DFT results

Calculations on a neutral Cu-on-Ag antisite (site 2 of 4) in Ag7Cu2 in C2/m (36-atom cell, Cu-rich) with r2SCAN+SOC (remark: doubtful: it includes the strain energy of another functional's geometry) yield an E_f of 0.5 eV. Calculations on La2InSi in Amm2 with r2SCAN yield a bulk modulus K of 56 GPa. With r2SCAN, we obtain for B20 cobalt monosilicide (at T = 600 K) an ω at 50% κ_ph accumulation of 127 cm⁻¹ and an ω at 90% κ_ph accumulation of 247 cm⁻¹. With r2SCAN, we obtain for CaIn2Ge (calcium indium germanide) in P4/mmm a magnitude of C_Q(In) of 93.9 MHz, a highest-frequency In NQR line of 15.3 MHz, an electric field gradient V_zz at Ge of 13.3 ×10²¹ V/m², an asymmetry parameter η of the Ge EFG tensor of 0.00, a magnitude of C_Q(Ge) of 63.1 MHz and a highest-frequency Ge NQR line of 10.5 MHz. Calculations on intermetallic CaPdGa4 in Cmcm with r2SCAN yield a worst-axis resistivity scaling figure of merit ρ_0 × λ of 18.9 ×10⁻¹⁶ Ω m². Calculations on YSi2 in P6/mmm with LAK yield a unit-cell edge length a of 4.046 Å and a c of 4.061 Å. When it is measured, a = 3.83, c = 4.14 Å (diffraction). Calculations on intermetallic MnCoGa2 in P4/mmm with r2SCAN yield an avg. Bader vol. (Mn) of 11.6 Å^3, an avg. Bader vol. (Co) of 12.8 Å^3 and an avg. Bader vol. (Ga) of 13.9 Å^3. Calculations on intermetallic Zr3RhIr2Zn3 in P-62m with r2SCAN yield a worst-axis resistivity scaling figure of merit ρ_0 × λ of 16.5 ×10⁻¹⁶ Ω m². Calculations on intermetallic ScZr2Ga2 in P4/mbm with r2SCAN yield an electric field gradient V_zz at Sc of 2.30 ×10²¹ V/m², an asymmetry parameter η of the Sc EFG tensor of 0.00, a magnitude of C_Q(Sc) of 12.2 MHz, a highest-frequency Sc NQR line of 2.62 MHz, an electric field gradient V_zz at Zr of 5.53 ×10²¹ V/m² and an asymmetry parameter η of the Zr EFG tensor of 0.13. With r2SCAN, we obtain for tetragonal silicon(IV) sulfide in I-42d ((110)-plane biaxial strain: +0.8%) an out-of-plane strain ε_⊥ for the (110) orientation of -0.683 %. With PET-MAD-S 1.6 (machine-learned potential), we obtain for intermetallic ZrZn2Ga in P63/mmc a lowest q = 0 optical phonon frequency ν_opt (minus sign if imaginary) of 59.93 cm⁻¹. With r2SCAN, we obtain for intermetallic Mn3Ga2Al2 in I4/mmm an average volume per atom of 14 Å³/atom. With r2SCAN, we obtain for intermetallic YAgAl3 in I-4m2 a free-carrier plasma frequency of 4.09 eV, a v_F,rms of 7.78 ×10⁵ m/s, a ρ_0 × λ of 24.3 ×10⁻¹⁶ Ω m², a ħω_p,min of 3.13 eV, a maximum plasma frequency of 4.49 eV and a resistivity scaling figure of merit ρλ for the best axis of 21.5 ×10⁻¹⁶ Ω m². With r2SCAN, we obtain for K3PaSi2O8 in P-3m1 a formation energy from the elements of -2.9 eV atom⁻¹. With r2SCAN, we obtain for luzonite-type InGa3P4 in P-43m a dE_g/dT due to thermal expansion at room temperature of -0.06 meV/K, an implicit (lattice dilation) part of the zero-point bandgap correction of -19 meV and a lattice-expansion term of the band-gap renormalisation at room temperature of -26 meV. With r2SCAN with HSE06 band edges, we obtain for Ho substituting for Na in MgNa4TeO6 in C2 (Wyckoff position 2b at (0, 0.16, 0.5), most favourable chemical potential limit for the defect) (remark: further charges may be stable) an energy of formation for net charge +2 with the electron chemical potential at the VBM of -3.95 eV and an energy of formation for net charge 0 with the electron chemical potential at the VBM of 2.93 eV. With r2SCAN, we obtain for Sn2GeSi in C2 (+2.4% uniaxial strain parallel to [100]) a largest Si–ligand distance in the first coordination shell of 2.639 Å and a mean strain normal to the load axis of -0.527 %. With r2SCAN+rVV10, we obtain for VPS4 in P-1 a computed band gap of the monolayer of 1.43 eV and a computed minimum direct band gap of the monolayer of 1.44 eV. Calculations on the neutral Al_Pt defect in intermetallic Y4PtAl3 in Pmm2 (pure-element reservoirs, 32-atom supercell) with SevenNet-0 (machine-learned potential) yield an E_f of 1.6 eV. With r2SCAN, we obtain for CsAlW2O8 in P-3m1 an E above hull of 23 meV atom⁻¹, a crystal binding energy relative to isolated atoms of 6.14 eV atom⁻¹, a calculated density of 4.96 g cm⁻³ and a formation energy with SOC of -2.557 eV atom⁻¹. With r2SCAN, we obtain for Ca2Mg12In7 in P-3 a free-carrier plasma frequency of 4.24 eV, a v_F,rms of 6.93 ×10⁵ m/s, a ρ_0 × λ of 21.5 ×10⁻¹⁶ Ω m², a ħω_p,min of 3.01 eV, a maximum plasma frequency of 5.99 eV and a resistivity scaling figure of merit ρλ for the best axis of 12.7 ×10⁻¹⁶ Ω m². With r2SCAN, we obtain for intermetallic ZrTi2Ir2In3 in Amm2 a magnitude of C_Q(Ti) of 31.0 MHz and a highest-frequency Ti NQR line of 6.52 MHz. Calculations on MgGa2SnN4 in I-42m with r2SCAN yield an elastic constant C11 of 221 GPa, an elastic constant C12 of 132 GPa, an elastic constant C13 of 133 GPa, an elastic constant C33 of 236 GPa, an elastic constant C44 of 123 GPa and an elastic constant C66 of 127 GPa. Calculations on holes in Ba3Ga2O6 in I4/mmm with r2SCAN + spin-orbit coupling yield a Seebeck coefficient S at T = 600 K and doping concentration 1e+18 cm⁻³ of 696 μV/K, a Seebeck coefficient S at T = 600 K and doping concentration 1e+19 cm⁻³ of 499 μV/K, a Seebeck coefficient S at T = 600 K and doping concentration 1e+20 cm⁻³ of 304 μV/K and a Seebeck coefficient S at T = 600 K and doping concentration 1e+21 cm⁻³ of 134 μV/K.